Calculated properties

SrPtZnSi2 (I-4m2); r2SCAN; volume per atom 18 A^3/atom
ordered SrZr0.2Ti0.8O3 (Cmmm); r2SCAN; volume per atom 12 A^3/atom
Mn2Fe3Al4 (P-3m1), 12 GPa; HSE06; volume per atom 13 A^3/atom
La2CuN3 (Immm); optB88-vdW; volume per atom 15 A^3/atom
Sc5MnBi3 (P63/mcm); PBE; volume per atom 23 A^3/atom
Sc5IrCu4 (P4/mmm); r2SCAN; volume per atom 17 A^3/atom
Ti5FeCo4 (P4/mmm); r2SCAN; volume per atom 13 A^3/atom
VCrIr3Mn3 (P-6m2); HISS (remark: doubtful: a missing or small moment may come from starting with too little spin, or none); volume per atom 12 A^3/atom
Hf2MoAg (P4/mmm); r2SCAN; volume per atom 19 A^3/atom
La3Pt4Al2 (C2/m); r2SCAN; volume per atom 22 A^3/atom
rhombohedral CsGeCl3 (R3m); r²SCAN0; volume per atom 33 A^3/atom
BaLa2CaS5 (I4/mcm); PBEsol; volume per atom 26 A^3/atom
YSb3S6 (P21/m); r2SCAN; volume per atom 25 A^3/atom
CrAl3 (I4/mmm); PET-OMat-S (machine-learned potential) (remark: not the ground state); volume per atom 14 A^3/atom
Fr4Pd2SbAs (Amm2); PET-MAD-S 1.6 (machine-learned potential); volume per atom 39 A^3/atom
Cs2Li2HfTe4 (C222); r²SCAN+rVV10; volume per atom 37 A^3/atom
YGe3 (Cmcm); r2SCAN; volume per atom 21 A^3/atom
Ca2Pt5AuAl4 (Cmmm), +0.75% uniaxial strain parallel to [001]; WC; volume per atom 18 A^3/atom
In3BAs4 (Imm2); PET-MAD-S 1.6 (machine-learned potential); volume per atom 25 A^3/atom
RbCd(SCN)3 (P21/c); r2SCAN; volume per atom 22 A^3/atom; vs measured: volume = 21.67 Å³/atom (diffraction)
ErGa3 (Pm-3m); r2SCAN; volume per atom 19 A^3/atom; vs measured: volume = 18.67 Å³/atom (diffraction)
IrRu4Ni3 (P2/m); vdW-DF3-opt2; volume per atom 13 A^3/atom
Li2BiSbO4 (P2/m); r²SCAN+D3(BJ); volume per atom 13 A^3/atom
ordered Mn2RuAl1.5Ga1.5 (I4/mmm); PBEsol; volume per atom 13 A^3/atom
Pd2F5 (C2/c); r2SCAN; volume per atom 13 A^3/atom
HfYB4 (Pmmm); r2SCAN; volume per atom 11 A^3/atom
Th6C3N2H (C2/m); r2SCAN; volume per atom 18 A^3/atom
GaS (R3m); r²SCAN+D4; volume per atom 22 A^3/atom; vs measured: GaS (P63/mmc): volume = 21.57 Å³/atom (diffraction)
Mg2GdNi9 (R-3m); MS-B86bl (remark: doubtful); volume per atom 13 A^3/atom
Li2Cr2O7 (lithium dichromate) (C2/c); r2SCAN; volume per atom 13 A^3/atom
BeMgCdSSe2 (Pmm2), 1 + 1 superlattice; HSE06; volume per atom 23 A^3/atom
Pu2O2S (P-3m1), +0.8% uniaxial strain along [0001]; r2SCAN; volume per atom 18 A^3/atom; vs measured: unstrained Pu2O2S (P-3m1): volume = 18.13 Å³/atom (diffraction)